DFT results

Task: estimate the r2SCAN meta-GGA result for HfPdPtCu (I-4m2).
Answer: convex hull distance ΔE_hull 15 meV atom⁻¹, atomization energy per atom 5.80 eV per atom, DOS at the Fermi level 0.35 per eV per atom, γ_band 3.28 mJ/(mol K²), mass per unit volume 14.69 g/cc and E_form (SOC) -0.789 eV per atom

Q: What does r2SCAN meta-GGA give for SrAlSi (No. 194)?
A: The convex hull distance ΔE_hull is 0.0 meV atom⁻¹, the atomization energy per atom is 3.81 eV per atom, the DOS at the Fermi level is 0.41 per eV per atom, the γ_band is 2.91 mJ/(mol K²) and the mass per unit volume is 3.17 g/cc.
Measurements on SrAlSi (phase not stated) find a Sommerfeld coefficient of 5.4 mJ/(mol K²).

Q: What does r2SCAN meta-GGA give for YCu2Al4 (No. 62)?
A: The convex hull distance ΔE_hull is 36 meV atom⁻¹, the atomization energy per atom is 4.15 eV per atom, the DOS at the Fermi level is 0.28 per eV per atom, the γ_band is 4.55 mJ/(mol K²) and the mass per unit volume is 4.71 g/cc.

Task: estimate the r2SCAN meta-GGA result for Yb5Si3 (No. 193).
Answer: convex hull distance ΔE_hull 54 meV atom⁻¹, atomization energy per atom 3.62 eV per atom, DOS at the Fermi level 2.70 per eV per atom, γ_band 50.96 mJ/(mol K²), mass per unit volume 7.82 g/cc and E_form (SOC) -0.646 eV per atom
Measurements on Yb5Si3 (P63/mcm) find a density of 8.682 g/cm³ (X-ray) and a formation enthalpy of -386.4 kJ/mol, or -0.5006 eV/atom (298 K, Knudsen effusion mass spectrometry and weight loss).

Q: What does r2SCAN meta-GGA give for Mn2IrSi (No. 119)?
A: The convex hull distance ΔE_hull is 100 meV atom⁻¹, the atomization energy per atom is 5.03 eV per atom, the DOS at the Fermi level is 0.46 per eV per atom, the γ_band is 4.36 mJ/(mol K²), the mass per unit volume is 10.38 g/cc and the E_form (SOC) is -0.463 eV per atom.

Q: What does r2SCAN meta-GGA give for YRh2CuB (P4/mmm)?
A: The convex hull distance ΔE_hull is 60 meV atom⁻¹, the atomization energy per atom is 5.62 eV per atom, the DOS at the Fermi level is 0.29 per eV per atom, the γ_band is 3.40 mJ/(mol K²) and the mass per unit volume is 8.52 g/cc.

Task: estimate the r2SCAN meta-GGA result for La2Pt6Ga (C2/m).
Answer: convex hull distance ΔE_hull 15 meV atom⁻¹, atomization energy per atom 6.01 eV per atom, DOS at the Fermi level 0.39 per eV per atom, γ_band 8.19 mJ/(mol K²), mass per unit volume 14.63 g/cc and E_form (SOC) -0.992 eV per atom

Q: What does r2SCAN meta-GGA give for Sc3NiGe2 (Pnma)?
A: The convex hull distance ΔE_hull is 18 meV atom⁻¹, the atomization energy per atom is 4.93 eV per atom, the DOS at the Fermi level is 0.51 per eV per atom, the γ_band is 7.20 mJ/(mol K²) and the mass per unit volume is 5.05 g/cc.

Task: estimate the r2SCAN+U result for Tl2Co3AcF12 (No. 148).
Answer: convex hull distance ΔE_hull 54 meV atom⁻¹, DOS at the Fermi level 0.25 per eV per atom, γ_band 10.6 mJ/(mol K²), mass per unit volume 6.30 g/cc and E_form (SOC) -2.684 eV per atom

Task: estimate the r2SCAN meta-GGA result for Sr2In3Ga4Al (P-4m2).
Answer: convex hull distance ΔE_hull 49 meV atom⁻¹, atomization energy per atom 2.97 eV per atom, DOS at the Fermi level 0.22 per eV per atom, γ_band 5.1 mJ/(mol K²) and mass per unit volume 5.69 g/cc

Task: estimate the r2SCAN meta-GGA result for CrTi4S8 (No. 166).
Answer: convex hull distance ΔE_hull 57 meV atom⁻¹, atomization energy per atom 4.97 eV per atom, DOS at the Fermi level 0.54 per eV per atom, γ_band 16.6 mJ/(mol K²) and mass per unit volume 3.44 g/cc

Q: What does r2SCAN+rVV10 give for MnAuTe4 (No. 10)?
A: The convex hull distance ΔE_hull is 13 meV atom⁻¹, the atomization energy per atom is 3.11 eV per atom, the DOS at the Fermi level is 0.30 per eV per atom, the γ_band is 4.26 mJ/(mol K²), the mass per unit volume is 7.62 g/cc and the E_form (SOC) is -0.227 eV per atom.

Q: What does r2SCAN meta-GGA give for Mg6Au2Al (No. 71)?
A: The convex hull distance ΔE_hull is 67 meV atom⁻¹, the atomization energy per atom is 2.62 eV per atom, the DOS at the Fermi level is 0.30 per eV per atom, the γ_band is 6.39 mJ/(mol K²), the mass per unit volume is 5.07 g/cc and the E_form (SOC) is -0.334 eV per atom.

Task: estimate the r2SCAN meta-GGA result for Sc3Pd4Al (I4/mmm).
Answer: convex hull distance ΔE_hull 26 meV atom⁻¹, atomization energy per atom 4.92 eV per atom, DOS at the Fermi level 0.53 per eV per atom, γ_band 10.00 mJ/(mol K²) and mass per unit volume 7.20 g/cc

Task: estimate the r2SCAN+rVV10 result for Ni4Co2PdSe12 (C2/m).
Answer: convex hull distance ΔE_hull 54 meV atom⁻¹, atomization energy per atom 3.81 eV per atom, DOS at the Fermi level 0.41 per eV per atom, γ_band 18.1 mJ/(mol K²) and mass per unit volume 6.60 g/cc

Q: What does r2SCAN meta-GGA give for FeNi15Zn4 (No. 123)?
A: The convex hull distance ΔE_hull is 16 meV atom⁻¹, the atomization energy per atom is 4.13 eV per atom, the DOS at the Fermi level is 0.62 per eV per atom, the γ_band is 29.4 mJ/(mol K²) and the mass per unit volume is 9.06 g/cc.

Q: What does r2SCAN meta-GGA give for ScRu2P2 (I4/mmm)?
A: The convex hull distance ΔE_hull is 0.0 meV atom⁻¹, the atomization energy per atom is 5.72 eV per atom, the DOS at the Fermi level is 0.36 per eV per atom, the γ_band is 4.25 mJ/(mol K²) and the mass per unit volume is 6.99 g/cc.

Q: What does r2SCAN meta-GGA give for WFeNi2 (No. 139)?
A: The convex hull distance ΔE_hull is 156 meV atom⁻¹, the atomization energy per atom is 5.42 eV per atom, the DOS at the Fermi level is 0.67 per eV per atom, the γ_band is 6.28 mJ/(mol K²), the mass per unit volume is 12.41 g/cc and the E_form (SOC) is 0.072 eV per atom.

Q: What does r2SCAN meta-GGA give for AlV2O4 (No. 141)?
A: The convex hull distance ΔE_hull is 0.0 meV atom⁻¹, the atomization energy per atom is 6.30 eV per atom, the DOS at the Fermi level is 0.16 per eV per atom, the γ_band is 2.66 mJ/(mol K²) and the mass per unit volume is 4.57 g/cc.

Task: estimate the r2SCAN meta-GGA result for Er2Ni3Si5 (Ibam).
Answer: convex hull distance ΔE_hull 0.0 meV atom⁻¹, DOS at the Fermi level 0.24 per eV per atom, γ_band 5.7 mJ/(mol K²) and mass per unit volume 7.41 g/cc

Task: estimate the r2SCAN meta-GGA result for Y3MnFe8 (No. 160).
Answer: convex hull distance ΔE_hull 91 meV atom⁻¹, atomization energy per atom 4.34 eV per atom, DOS at the Fermi level 1.09 per eV per atom, γ_band 31.0 mJ/(mol K²) and mass per unit volume 6.74 g/cc

Q: What does r2SCAN meta-GGA give for Hf4CuSnC2 (No. 187)?
A: The convex hull distance ΔE_hull is 100 meV atom⁻¹, the atomization energy per atom is 6.64 eV per atom, the DOS at the Fermi level is 0.69 per eV per atom, the γ_band is 13.04 mJ/(mol K²), the mass per unit volume is 11.68 g/cc and the E_form (SOC) is -0.661 eV per atom.

Task: estimate the r2SCAN meta-GGA result for YPtGa2Al4 (P4/mmm).
Answer: convex hull distance ΔE_hull 0.0 meV atom⁻¹, atomization energy per atom 4.44 eV per atom, DOS at the Fermi level 0.18 per eV per atom, γ_band 3.44 mJ/(mol K²), mass per unit volume 6.07 g/cc and E_form (SOC) -0.710 eV per atom

Q: What does r2SCAN meta-GGA give for Ti5AgAl4 (No. 123)?
A: The convex hull distance ΔE_hull is 18 meV atom⁻¹, the atomization energy per atom is 4.42 eV per atom, the DOS at the Fermi level is 0.62 per eV per atom, the γ_band is 14.6 mJ/(mol K²) and the mass per unit volume is 4.65 g/cc.

Task: estimate the r2SCAN meta-GGA result for ZrCrB (No. 129).
Answer: convex hull distance ΔE_hull 136 meV atom⁻¹, atomization energy per atom 5.52 eV per atom, DOS at the Fermi level 0.58 per eV per atom, γ_band 4.08 mJ/(mol K²) and mass per unit volume 6.64 g/cc

Task: estimate the r2SCAN+rVV10 result for LaRhSb (No. 109).
Answer: convex hull distance ΔE_hull 19 meV atom⁻¹, atomization energy per atom 5.37 eV per atom, DOS at the Fermi level 0.50 per eV per atom, γ_band 3.51 mJ/(mol K²), mass per unit volume 8.10 g/cc and E_form (SOC) -1.085 eV per atom
Experiment gives LaRhSb (Pnma) a Sommerfeld coefficient of 7.71 mJ/(mol K²).

Q: What does r2SCAN+rVV10 give for US4I (No. 2)?
A: The convex hull distance ΔE_hull is 27 meV atom⁻¹, the atomization energy per atom is 4.20 eV per atom, the DOS at the Fermi level is 0.19 per eV per atom, the γ_band is 2.70 mJ/(mol K²), the mass per unit volume is 5.20 g/cc and the E_form (SOC) is -0.910 eV per atom.

Q: What does r2SCAN meta-GGA give for ZrRuPdAl (No. 216)?
A: The convex hull distance ΔE_hull is 72 meV atom⁻¹, the atomization energy per atom is 5.67 eV per atom, the DOS at the Fermi level is 0.66 per eV per atom, the γ_band is 6.24 mJ/(mol K²) and the mass per unit volume is 8.50 g/cc.

Q: What does r2SCAN meta-GGA give for La8FeAg2 (No. 12)?
A: The convex hull distance ΔE_hull is 68 meV atom⁻¹, the atomization energy per atom is 3.84 eV per atom, the DOS at the Fermi level is 0.96 per eV per atom, the γ_band is 24.8 mJ/(mol K²) and the mass per unit volume is 6.69 g/cc.

Task: estimate the r2SCAN meta-GGA result for Co2Sc3B2N3 (No. 139).
Answer: convex hull distance ΔE_hull 64 meV atom⁻¹, atomization energy per atom 6.19 eV per atom, DOS at the Fermi level 0.23 per eV per atom, γ_band 5.4 mJ/(mol K²) and mass per unit volume 5.13 g/cc

Task: estimate the r2SCAN+rVV10 result for TlTh2Se6 (No. 71).
Answer: convex hull distance ΔE_hull 3 meV atom⁻¹, atomization energy per atom 4.95 eV per atom, DOS at the Fermi level 0.08 per eV per atom, γ_band 1.71 mJ/(mol K²), mass per unit volume 7.40 g/cc and E_form (SOC) -1.461 eV per atom

Q: What does r2SCAN meta-GGA give for NiZn2 (No. 123)?
A: The convex hull distance ΔE_hull is 37 meV atom⁻¹, the atomization energy per atom is 2.72 eV per atom, the DOS at the Fermi level is 0.33 per eV per atom, the γ_band is 2.31 mJ/(mol K²) and the mass per unit volume is 7.20 g/cc.